When PbHgO2 (R-3m) is calculated with r²SCAN, the wavenumber of the lowest-lying optical phonon at the Brillouin zone centre (negative if imaginary) is 39.18 cm⁻¹. When a nanosheet of In2TeSe (P3m1) (thickness 1 layer) is calculated with r2SCAN+D3(BJ), the cleaving energy is 0.25 J/m^2. When Cu2O (Pn-3m) (at 16 GPa) is calculated with GGA-PBEsol, the theoretical lowest direct bandgap is 0.747 eV. In experiments on Cu2O (Pn-3m) at ambient pressure, the band gap is 2.0 eV (0 K). We ran GGA-PBEsol on alpha-tantalum hemicarbide (P-3m1) (remark: doubtful) and found that its mean magnitude of the group velocity on the Fermi surface is 4.046 10⁵ m/s. We ran r²SCAN on Co2WSi (Cm) and found that its ρ is 11.72 g/cm^3, its cohesive energy is 5.71 eV/atom and its total DOS at the Fermi energy is 0.61 per eV per atom. When Li7SiSb (P3m1) is calculated with r2SCANh, the net spin moment is 0.00 μB per atom. When Cu2O(SeO4) (C2/c) is calculated with r²SCAN, the enthalpy of formation is -0.65 eV/atom. When TlPd3O4 (Fm-3m) is calculated with r²SCAN (remark: without LO-TO splitting), the highest optical phonon frequency at Γ is 607 cm⁻¹. When Tb2Al3C3H2 (R3m) is calculated with r²SCAN, the enthalpy of formation is -0.49 eV/atom. We ran GGA-PBEsol on Na4Cl3F (Pm-3m) (remark: doubtful: the cell and its end members may not have kept one structure) and found that its mixing enthalpy with respect to Fm-3m NaCl and Fm-3m NaF is 79.68 meV per atom. We ran GGA-PBEsol on BaPt2Zn2 (I4/mmm) and found that its enthalpy of formation is -0.59 eV/atom. We ran SevenNet-l3i5+D3(BJ) (machine-learned potential) on the (100) surface plane of ZrO2 (zirconium dioxide) (Pca21) (10.6 Å slab) and found that its γ_surf is 1.51 J/m^2. Experiment gives ZrO2 (monoclinic, P21/c) a mean surface energy of 1.9 J/m² (surface enthalpy, derived from calorimetric data). When HfNb3B8 (P6/mmm) is calculated with PET-OMAD-S (machine-learned potential), the volume is 9.2 Å³/atom. When OsAsPo (P21/c) is calculated with HSE, the theoretical lowest direct bandgap is 1.62 eV. When NaHfON (P21/m) is calculated with r2SCAN+rVV10, the enthalpy of formation is -2.26 eV/atom. When BeB2O4 (Pc) is calculated with r²SCAN, the ρ is 3.20 g/cm^3 and the cohesive energy is 6.60 eV/atom. We ran GGA-PBEsol on TiNbCN (R3m) and found that its phonon-limited basal-plane resistivity at 300 K is 15.51 uOhm cm, its c-axis electron-phonon resistivity at 300 K is 24.51 uOhm cm, its λ is 0.606 and its electron mean free path λ (300 K) is 4.898 nm. When Sr2Ta2O7 (strontium pyrotantalate) (Cmc21) is calculated with r2SCAN+rVV10, the net spin moment is 0.00 μB per atom. We ran vdW-DF3-opt2 on SrBiO2Br (P21/m) and found that its ρ is 5.94 g/cm^3 and its energy relative to competing phases is 26 meV per atom. When WO3 (tungsten(VI) oxide) (Cmcm) is calculated with r2SCAN+rVV10, the volume is 13.9 Å³/atom. In experiments on WO3 (P21/c), the volume is 13.24 Å³/atom (diffraction). When GaInP2 (P3m1) is calculated with r²SCAN, the enthalpy of formation is -0.40 eV/atom. We ran r²SCAN on VSbO4 (Pnna) and found that its volume is 12.5 Å³/atom. We ran HSE on Tl4BaTe3 (P4/ncc) and found that its theoretical band gap Eg is 0.84 eV. When Na2Ca2Eu (P-3m1) is calculated with r²SCAN, the ρ is 2.21 g/cm^3, the energy relative to competing phases is 29 meV per atom, the cohesive energy is 1.67 eV/atom and the total DOS at the Fermi energy is 0.94 per eV per atom.